First-principles data

Formula  Space group  System  Theory  Remark  Result  experiment
Mn1 P1 Pt5  P4/mmm  -  r2SCAN  -  magnetic moment on the manganese atom 4.20 μ_B  ordered moment 3.051 μB (for Mn, 9 K, powder neutron diffraction)
K2SrLa3Ca6  I4mm  -  optB86b-vdW  doubtful: it includes the strain energy of another functional's geometry  heat of formation 0.15 eV/atom  -
N2 Sr2 Zn1  I4/mmm  600 K  r2SCAN  -  50% quantile of the κL-weighted phonon frequency distribution 75 cm^-1; 90% quantile of the κL-weighted phonon frequency distribution 177 cm^-1  -
Cl1 I1 O1 Rb4  Cmcm  -  HSE06  -  computed direct band gap 1.88 eV; computed band gap in the presence of spin-orbit coupling 1.88 eV; computed min. direct gap (incl. SOC) 1.88 eV  -
alpha-quartz GeO2  P3121  vacancy of O next to a vacancy of O  HSE06  -  pair binding energy for Fermi level in the middle of the gap (isolated defects minus complex) 0.10 eV; pair binding energy for neutral pair from neutral constituents (isolated defects minus complex) 0.10 eV  -
I1 O5 V1  Cc  -  r2SCAN+rVV10  -  average net Bader charge per V atom 2.32 e; average net Bader charge per I atom 2.78 e; average net Bader charge per O atom -1.02 e  -
Co3 Ni1 Pd2 Sn2  P-4m2  -  r2SCAN  -  heat of formation -0.03 eV/atom  -
Br3 P1 Sr3  Pm-3m  -  r2SCAN  -  electron band mass 0.42 m_e  -
Mo1 Zn6  Fm-3m  -  r2SCAN  -  real permittivity ε′ at 633 nm 13; imaginary dielectric function ε2(633 nm) 14  -
C₁₃H₁₀N₄O₅  C2  +3% isotropic strain within the (010) plane  HSE06+D3  -  computed smallest direct gap 3.110 eV; strain energy 0.765 meV per atom; half-trace of the in-plane stress tensor (compression negative) 0.794 GPa  -
monoclinic Ir₄Si₅ (100)/hexagonal MoTe₂ (0001) interface  -  -  r2SCAN+rVV10  this method failed a lab check: work of separation  separation work 0.88 J m-2  -
Fe1 Pt2 Zn1  P4/mmm  -  WC  -  computed electronic band gap 0.00 eV  -